Calculated properties

We ran r2SCAN meta-GGA on Mg5Ni9P7 in P-6 and found that its width of the photon-energy range with hyperbolic dispersion is 0.00 eV and its mean ε2 over 800–2500 nm (interband only, no Drude term) is 34.

When Rb2ZnO2 in Ibam is calculated with DFT (PBEsol) (remark: without LO-TO splitting), the highest phonon wavenumber at q = 0 (without LO–TO splitting) is 464 1/cm.

When Mn2MoGa in P4/mmm is calculated with r2SCAN meta-GGA, the absorption cross section per particle volume (C_abs/V) for a small sphere immersed in water, 400 to 700 nm is 9.6 μm²/μm³ and the absorption cross section per particle volume (C_abs/V) for a small sphere immersed in water, 700 to 1350 nm is 5.4 μm²/μm³.

When Rh2S2IBr in Cm is calculated with r2SCAN+rVV10, the bulk interlayer spacing is 5.99 Å and the nearest atom-pair distance across the interlayer gap is 3.70 Å.

When SrMg2CrH8 in P-3m1 is calculated with r2SCAN meta-GGA, the Mg quadrupolar coupling magnitude is 4.34 MHz, the highest zero-field quadrupole resonance frequency of the Mg nuclei is 1.30 MHz, the electric field gradient Vzz at Cr is 1.70 ×10²¹ V/m², the quadrupole asymmetry parameter for chromium is 0.00, the Cr quadrupolar coupling magnitude is 6.17 MHz and the highest zero-field quadrupole resonance frequency of the Cr nuclei is 3.09 MHz.

When C28H20CuN6O8S2 in P-1 is calculated with r2SCAN+rVV10, the S quadrupolar coupling magnitude is 31.5 MHz and the highest zero-field quadrupole resonance frequency of the S nuclei is 18.2 MHz.

When KHgInCl6 in P-31c is calculated with HSE06 hybrid DFT, the theoretical minimum direct band gap is 4.18 eV, the theoretical band-gap energy (incl. SOC) is 4.15 eV and the theoretical SOC-corrected minimum direct gap is 4.15 eV.

When MnFe2Pt2Pd5 in P4mm (-2.4% biaxial strain in the (001) plane) is calculated with DFT (PBEsol), the volume per atom is 13.8 Å3/atom.

We ran r2SCAN meta-GGA on the (101) LiBeP surface in P4/nmm (Li-terminated, with Be beneath) and found that its E_surf is 0.58 J m-2.

When a Nb atom occupying a Ti lattice site (Nb_{Ti}) in ordered Zr0.5Ti0.5O2 in P2/c is calculated with r2SCAN with HSE06 band edges (remark: further charges may be stable), the number of unpaired electrons in the +1 charge state is 0.00 and the number of unpaired electrons in the 0 charge state is 1.

We ran HSE06 hybrid DFT on the vacancy–Ta complex (V_{Sn}–Ta_{Sn}) in cassiterite (tin dioxide) (remark: Ta_Sn–v_Sn can rearrange into a lower defect; v_Sn(-4) may not be converged; v_Sn can rearrange into a lower defect) and found that its binding energy Eb (energy cost of separating the pair) for Fermi energy at the conduction band edge is 3.01 eV.

When K5AuCl4 in C2/m is calculated with HSE06 hybrid DFT, the volume per atom is 33.5 Å3/atom.

When YCuZnAl in F-43m is calculated with r2SCAN meta-GGA, the absorption cross section per particle volume (C_abs/V) for a small sphere immersed in water, 400 to 700 nm is 13 μm²/μm³ and the absorption cross section per particle volume (C_abs/V) for a small sphere immersed in water, 700 to 1350 nm is 7.5 μm²/μm³.

Experiment gives BP (F-43m) a smallest direct gap of 4.25 eV (film, photo- and electroreflectance). We ran r2SCAN meta-GGA on zinc-blende BP in F-43m and found that its theoretical minimum direct band gap is 3.60 eV.

We ran r2SCAN-L on TeS2 in P-3m1 (remark: doubtful: it includes the strain energy of another functional's geometry) and found that its total-energy difference E − E_P212121 is -36.95 meV per atom.

We ran HSE06 hybrid DFT on Rb2NaNi2F7 in I4/mmm and found that its highest Ni on-site moment magnitude within atom-centered spheres is 1.74 μB.

When HfZrAsP in R3m is calculated with DFT (PBEsol), the enthalpy of formation is -1.31 eV/atom.

We ran HSE06 hybrid DFT on CsCuPaS4 in P21/m and found that its theoretical band-gap energy (incl. SOC) is 0.00 eV.

We ran DFT (PBEsol) on CaAgGaAl2 in I4mm and found that its enthalpy of formation is -0.38 eV/atom.

When ZrNbO4 in I41md is calculated with r2SCAN meta-GGA, the absorption cross section per particle volume (C_abs/V) for a small sphere immersed in water, 400 to 700 nm is 4.7 μm²/μm³ and the absorption cross section per particle volume (C_abs/V) for a small sphere immersed in water, 700 to 1350 nm is 21 μm²/μm³.

We ran DFT (PBEsol) on a neutral Cu interstitial (Cu_{i}) in ZnIrF6 in R-3 (32-atom simulation cell, with respect to the elemental phases) and found that its defect formation energy is 0.72 eV.

When CaMg9Ag2 in I41/amd is calculated with r2SCAN meta-GGA, the enthalpy of formation is -0.10 eV/atom.

When C8H7O9Tb in P-1 is calculated with r2SCAN+rVV10, the effective mass of electrons is 3.80 m_e.

We ran r2SCAN meta-GGA on LaFe2Al3 in P6/mmm and found that its net magnetization is 0.92 μB per atom.

When a Ga monovacancy (V_{Ga}) in CuMg2GaSe4 in I-42m is calculated with HSE06 hybrid DFT (remark: further charges may be stable), the ε(2+/+) − Ev is 0.16 eV, the Ec − ε(2+/+) is 2.06 eV, the ε(+/-) − Ev is 0.76 eV, the Ec − ε(+/-) is 1.45 eV, the ε(-/2-) − Ev is 1.25 eV and the Ec − ε(-/2-) is 0.96 eV.

When Sc2Nb3Ge4 in Pnma is calculated with r2SCAN meta-GGA, the C11 is 277 GPa, the C12 is 71.2 GPa, the C13 is 80.2 GPa, the C22 is 282 GPa, the C23 is 89.1 GPa and the C33 is 262 GPa.

We ran r2SCAN+U on YWO4 in C2 and found that its mean atoms-in-molecules (AIM) basin volume for Y is 12.0 Å³, its mean atoms-in-molecules (AIM) basin volume for W is 10.5 Å³ and its mean atoms-in-molecules (AIM) basin volume for O is 12.7 Å³.

We ran HSE06 hybrid DFT on MoIr3Co2 in C2/m and found that its theoretical energy band gap is 0.00 eV.

When Rb2Zn3PdF12 in R-3m is calculated with r2SCAN meta-GGA, the energy separation ΔE to the next valence band is 1.05 eV.

When NH4Ni(HCO2)Cl2 in C2/c is calculated with r2SCAN+U+rVV10, the electron effective mass mn* (density of states) is 7.9 m_e, the effective DOS Nc (T = 300 K) is 5.5e+20 cm^-3, the energy offset of the next same-spin conduction band is 0.00 eV, the energy separation to the opposite-spin conduction band minimum is 1.44 eV, the hole mass is 1.7 m_e and the hole density-of-states effective mass is 1.6 m_e.

We ran r2SCAN meta-GGA on Y2NiPt3Al2 in P3m1 and found that its free-carrier plasma frequency is 4.55 eV, its rms band velocity at the Fermi level is 5.29 ×10⁵ m/s, its ρλ is 14.0 ×10⁻¹⁶ Ω m², its lowest plasma frequency ωp is 3.68 eV, its ωp,max is 4.93 eV and its ρλ along the most favorable axis is 12.2 ×10⁻¹⁶ Ω m².

When ordered CuTe0.5S1.5 in Cc is calculated with r2SCAN + spin-orbit coupling, the SOC-induced valence-band spin splitting is 7 meV, the spin-splitting parameter α of the valence band is 0.15 eV Å and the conduction-band spin splitting Δc is 100 meV.